| Compound | Symmetry | System | Method | Result | lab value |
|---|---|---|---|---|---|
| Pt₂ScZn₂Zr | P-3m1, No. 164 | - | r²SCAN | small-sphere absorption in water over the 400–700 nm range 17 μm²/μm³; small-sphere absorption in water over the 700–1350 nm range 6.2 μm²/μm³ | - |
| GeScY | P4/nmm, No. 129 | - | vdW-DF-cx | calculated bandgap energy 0.0 eV | - |
| NaO₆ScSe₂ | Pnma, No. 62 | - | HSE | calculated minimum direct band gap 5.44 eV; calculated band gap with SOC 5.36 eV | optical gap = 5.5 eV (298 K, UV-vis diffuse reflectance) |
| zinc-blende CoN | - | - | r²SCAN | volume 10 Å^3/atom | - |
| Hg6As2BrCl2 | P-1 | - | r²SCAN+rVV10 | formation enthalpy -0.3 eV atom⁻¹ | - |
| Ga₂PdSc₂ | P4/mbm, No. 127 | - | r²SCAN | spectral reflectance R(λ) at 450 nm 46 %; spectral reflectance R(λ) at 550 nm 53 %; spectral reflectance R(λ) at 633 nm 48 %; spectral reflectance R(λ) at 650 nm 48 % | - |
| InTe₂ | I4/m, No. 87 | - | r²SCAN+rVV10 | calculated bandgap energy 0.9 eV | - |
| Al₁₂Ti₁₇ | I-43m, No. 217 | - | r²SCAN | magnetic moment 0.0 μB per atom | - |
| Sb₂ScY₃ | Immm, No. 71 | - | r²SCAN | average spin moment m_s per Sc site including the moments it induces 1.47 μ_B | - |
| CuGa₇Sr₂ | P-4m2, No. 115 | - | r²SCAN | plasma frequency ω_p 4.8 eV; ⟨v_F²⟩^(1/2) 0.75 ×10⁶ m/s; spin-summed density of states at the Fermi energy 0.31 per eV per atom; λ 0.62; transport electron-phonon coupling constant 0.67; phonon energy at which the cumulative transport electron-phonon coupling reaches half its total 9.0 meV | - |
| BiCaTe₄ | P-3m1, No. 164 | temperature: 600, bands: hse06, carriers: holes, doping: 19 | perturbation theory (r²SCAN) | high-frequency dielectric constant ε_∞ used in the AMSET calculation 15.8 | - |
| InMo₂O₈V | P-3m1, No. 164 | - | r²SCAN+U | absolute value of eQV_zz/h at the vanadium nucleus 9.59 MHz; highest V NQR frequency 2.04 MHz; electric field gradient V_zz at Mo 2.58 ×10²¹ V/m²; molybdenum electric field gradient (EFG) asymmetry parameter 0.05; absolute value of eQV_zz/h at the molybdenum nucleus 1.37 MHz; highest Mo NQR frequency 0.411 MHz | - |
| MgCdZnSe3 | R3m | - | GGA-PBEsol | formation enthalpy -0.8 eV atom⁻¹ | - |
| SnSb₂Te₄(0001) on ScAl₃N₄(010) [wurtzite (11-20)] | - | - | r²SCAN+rVV10 | work of separation 0.47 J m⁻²; shortest interfacial contact distance 2.93 Å; interfacial dipole 0.04 eV | - |
| stannite CuGaSe₄Zn₂ | - | - | r²SCAN | lowest zone-center optical phonon frequency (negative if imaginary) 68.24 cm-1; κ_l,avg (300 K) 9.406 W m⁻¹ K⁻¹; κ_L (⊥ c, 300 K) 9.162 W m⁻¹ K⁻¹; lattice thermal conductivity in the c direction at 300 K 9.893 W m⁻¹ K⁻¹; average lattice thermal conductivity of the isotopically pure crystal at 300 K 9.585 W m⁻¹ K⁻¹ | - |
| As₂F₂HfO₆ | P-3m1, No. 164 | using the HfP₂O₆F₂ cell parameters | SevenNet-l3i5+D3(BJ) (machine-learned potential) | lowest zone-center optical phonon frequency (negative if imaginary) -119.6 cm-1 | - |